DFT results

- TlSr(CO3)2 (space group C2/c, no. 15): HSE06 calculated band gap 0.0 eV
- Cu2CdSnTe3Se (space group Cm, no. 8): r²SCAN+rVV10 calculated band gap 0.1 eV
- HfTiGe2O8 (space group Imm2), -0.75% biaxial strain in the (001) plane: HSE06 calculated band gap 3.5 eV
- Tb2Hf2O5S2 (space group I4/mmm, no. 139): HSE06 (remark: 4f levels left out) calculated band gap 3.5 eV
- MgNb2Rh3Sb3 (space group Cc, no. 9): HSE06 calculated band gap 1.3 eV
- Ba2SrAl2As4 (space group C2/m, no. 12), cell parameters taken from Ba2CaAl2As4: r2SCAN calculated band gap 0.5 eV
- LiTlPu2O8 (space group Cmmm, no. 65): HSE06 calculated band gap 2.4 eV
- ZrRu6Si4 (space group P-6m2, no. 187): BEEF-vdW calculated band gap 0.0 eV
- (010)-oriented La6Ru2Zn surface (space group C2/m, no. 12), thickness t = 10.5 Å: HSE06 calculated band gap 0.0 eV
- ordered Mg0.75Cd0.25At2 (space group I-42m, no. 121): HSE06+D3 calculated band gap 2.7 eV
- Mg3PN (space group Pnma, no. 62): HSE06 calculated band gap 2.4 eV
- Zn2PbSeS3 (space group Cm, no. 8): PBE0 calculated band gap 2.2 eV
- (110)-oriented BiO2 surface (space group C2/c, no. 15), thickness t = 15.4 Å: PBEsol+D3(BJ) calculated band gap 0.0 eV; vs experimental value: bulk BiO2 (C2/c): optical gap 2.0 eV (at an unstated temperature)
- Lu3S2 (space group R-3m, no. 166): r²SCAN+SOC calculated band gap 0.0 eV
- Na2PSe2S (space group C2/m, no. 12): HSE06 calculated band gap 2.9 eV
- KGaS2 (space group I-42d, no. 122): LDA calculated band gap 2.5 eV
- RbLiO (space group Pnma): HSE06 calculated band gap 3.9 eV
- HgTaI6 (space group C2/m, no. 12): HSE06 calculated band gap 1.2 eV
- BaCuAl3 (space group I4mm, no. 107): HSE06 calculated band gap 0.0 eV
- ordered ZnTe0.2Se0.8 (space group I-4, no. 82): r²SCANh calculated band gap 2.4 eV
- MgAlO(BO3) (space group Pnma, no. 62): DD-r²SCANH calculated band gap 8.6 eV
- (10-10)-oriented Zr6CO2 surface (space group P-31m, no. 162), thickness t = 4.9 Å: HSE06 calculated band gap 0.0 eV
- Sr4BiO7 (space group P2_1, no. 4): HSE06 calculated band gap 2.4 eV
- Fe2CoNi2Ir7 (space group Cmm2, no. 35), superlattice with 2/2 periodicity: HSE06 calculated band gap 0.0 eV